First-principles data

In experiments on CdTe (F-43m), the band gap is 1.51 eV (single crystal, 300 K, optical absorption), the band gap is 1.4 eV (zincblende) and the density is 5.86 g/cm³ (cubic). According to HSE06+D3, cubic CdTe (space group F-43m) has a theoretical minimum direct band gap of 1.69 eV, a theoretical energy gap including spin-orbit interaction of 1.39 eV, a density of 5.96 g cm⁻³ and an energy relative to the most stable decomposition products of -250 meV atom⁻¹.

At the r2SCAN level, Cu2Cr3TaS8 (space group Pmna) shows an electron effective mass me* along the a direction of 0.35 mₑ, an electron mass parallel to the c-axis of 0.63 mₑ and an effective mass of electrons along the crystallographic b axis of 3.3 mₑ.

According to r2SCAN+rVV10, YBi2ScO8 (space group C2) has a magnetic moment per atom of 0.00 Bohr magnetons per atom.

According to r2SCAN+rVV10 with HSE06 band edges, an interstitial H atom (H_i) in BiIn3S4 (space group Cc) has a (+1/0) donor level above the valence band of 1.19 eV and a (+1/0) donor level below the conduction band of 0.01 eV.

At the HSE06 level, the (121) surface of TmFeO3 (space group Pnma) (ending in O over 2 O, O and O, from the bulk band edges) (remark: 4f levels left out) shows a surface ionization energy of 7.31 eV.

At the r2SCAN+rVV10 level, Rb2HCl (space group R-3m) shows an E_hull of 12 meV atom⁻¹, a cohesive energy Ec of 2.60 eV/atom and a density of 2.79 g cm⁻³.

According to r2SCAN with HSE06 band edges, AuCu in contact with GaN (0001) (remark: this method failed its lab check) has an electron barrier height of 1.05 eV and a hole barrier height of 2.10 eV.

At the r2SCAN level, Ag3Zn2 (space group Immm) shows a closest Ag–Zn contact distance of 2.72 angstrom.

At the r2SCAN level, AgPaS3 (space group Pmc21) shows an interband contribution to ε2 at 0.5 eV of 1.9, an interband contribution to ε2 at 0.75 eV of 4.9, an interband contribution to ε2 at 1 eV of 9.0, an interband contribution to ε2 at 1.25 eV of 12, an interband contribution to ε2 at 1.5 eV of 13 and an interband contribution to ε2 at 2 eV of 10.

At the HSE06 level, Li2Mg3Cl8 (space group C2/m) shows a theoretical minimum direct band gap of 6.88 eV and a theoretical energy gap including spin-orbit interaction of 6.85 eV.

According to r2SCAN, Nb2CAs MAX phase (space group P63/mmc) has a ħω_p,a of 4.9 eV and a plasma energy along the c axis of 5.6 eV.

At the r2SCAN + SOC level, mobile holes (h⁺) in ZnGeAs2 (space group P-4m2) (remark: The undoped crystal's own electrons and holes change the coefficient by 10 μV/K or more up to 10²⁰ per cm³ at 300 K, up to 10²⁰ at 600 K and up to 10²⁰ at 900 K, and the second set's often at heavier doping and lower temperature too. Those values, of which some even have their sign reversed, hang on the overlap, and on giving electrons and holes the same relaxation time. r2SCAN can close a real gap) shows a thermopower at 600 K for a doping level of 1e+18 cm⁻³ of -7 μV/K, a thermopower at 600 K for a doping level of 1e+19 cm⁻³ of 0 μV/K, a thermopower at 600 K for a doping level of 1e+20 cm⁻³ of 55 μV/K and a thermopower at 600 K for a doping level of 1e+21 cm⁻³ of 70 μV/K.

At the LDA level, Fe2PtB2 (space group P4/mbm) shows an average DOS within approximately ±0.2 eV of the Fermi level of 0.835 states/eV per atom, a near-EF spin polarization of -24.11 %, a shear modulus (VRH average) of 79.35 GPa, an isotropic Young's modulus in the Voigt–Reuss–Hill (VRH) scheme of 217.3 GPa, a second-order elastic constant C11 of 387.8 GPa and a second-order elastic constant C12 of 204.2 GPa.

At the r2SCAN + SOC level, mobile holes (h⁺) in Bi10O12(SeO4)3 (space group C2) (remark: The holes are so heavy that they may hop rather than move in bands, which the calculation assumes) shows a maximum PF/τ at 300 K of 5.9 ×10¹⁰ W/(m K² s), a maximum PF/τ at 600 K of 7.1 ×10¹⁰ W/(m K² s) and a maximum PF/τ at 900 K of 7.8 ×10¹⁰ W/(m K² s).

According to r2SCAN+rVV10, non-crystalline Hf0.38Zr0.29La0.21Mg0.12O1.775 (remark: a learned potential made the glass) has a density of 7.06 g cm⁻³.

At the HSE06 level, Ba2La4SO7 (space group R3m) (+1.5% (0001) biaxial strain) shows a theoretical band-gap energy of 4.68 eV.